DFT results

1. Pd5PbSb (P4/mmm): DFT-LDA atomic volume 17 Å^3/atom
2. Zn₆SrSi₂ (P4/mmm, No. 123): r²SCAN atomic volume 17 Å^3/atom
3. CuAg₂Mg (I4/mmm, No. 139), -2.4% biaxial strain parallel to (110): EAM (force field) atomic volume 17 Å^3/atom
4. Sc₃Y₂N₅ (C2/m, No. 12): HSE atomic volume 13 Å^3/atom
5. Pd₂TbCaP₂ (P6₃/mmc, No. 194): r²SCAN atomic volume 19 Å^3/atom
6. CuMgPdO4 (Imma): r2SCAN+U atomic volume 11 Å^3/atom
7. CaBeNbN3 (P21/m): r²SCAN atomic volume 12 Å^3/atom
8. CoV₅ (P4/mmm, No. 123): r2SCAN+rVV10 atomic volume 13 Å^3/atom
9. NiPd₄Co₅ (P3m1, No. 156), uniaxial strain ε = -1% along [11̄00]: GGA-PBEsol atomic volume 12 Å^3/atom
10. Tl₉Pd₁₃ (P3̄m1, No. 164): r²SCAN atomic volume 18 Å^3/atom; vs measured: volume 17.76 Å³/atom (diffraction)
11. InLuFr₂I₆ (Fm3̄m, No. 225): SOGGA11 atomic volume 64 Å^3/atom
12. C2H2F3KO4S (P21/c): r2SCAN+rVV10 atomic volume 13 Å^3/atom; vs measured: volume 13.96 Å³/atom (130 K, diffraction)
13. RhFeCeSi₂ (I4̄m2, No. 119): r²SCAN atomic volume 16 Å^3/atom
14. IrO2 (P42/mnm), -2% uniaxial strain along [110]: mBEEF atomic volume 10 Å^3/atom; vs measured: unstrained IrO2 (P42/mnm): volume 10.68 Å³/atom (diffraction)
15. Au₂SrTe₂ (P3̄m1, No. 164): r2SCAN+rVV10 atomic volume 29 Å^3/atom
16. NaIO₃ (R3m, No. 160): SevenNet-0+D3(BJ) (machine-learned potential) atomic volume 17 Å^3/atom; vs measured: NaIO3 (Pna21): volume 14.94 Å³/atom (diffraction)
17. AgAl5 (C2/m): MACE-MPA-0 (machine-learned potential) atomic volume 17 Å^3/atom
18. ZnHg₃SeSTe₂ (Amm2, No. 38): r2SCAN+D3(BJ)-ATM atomic volume 29 Å^3/atom
19. Ga₄GeSb₂Te (I4̄2m, No. 121): HSE06+D3 atomic volume 27 Å^3/atom
20. Mo₃Ni₂O₈ (P6₃mc, No. 186), -1% biaxial strain parallel to (0001): r²SCAN (remark: doubtful: this method may have relaxed the cell to another structure than the given one) atomic volume 11 Å^3/atom
21. SO2 (Ima2): N12 (remark: doubtful: it relaxed to a cell whose proportions differ from the given one's by over 8%) atomic volume 29 Å^3/atom; vs measured: SO2 (Aea2): volume 18.45 Å³/atom (143 K, diffraction)
22. Rb3Tl3CaBr8 (R-3m): r2SCAN+rVV10 atomic volume 40 Å^3/atom
23. TiMoCr2N4 (Pmm2), at 4.5 GPa: PET-OMat-S (machine-learned potential) atomic volume 9 Å^3/atom
24. Hf3TaAl2C2 (P3m1): PET-MAD-S 1.6 (machine-learned potential) atomic volume 16 Å^3/atom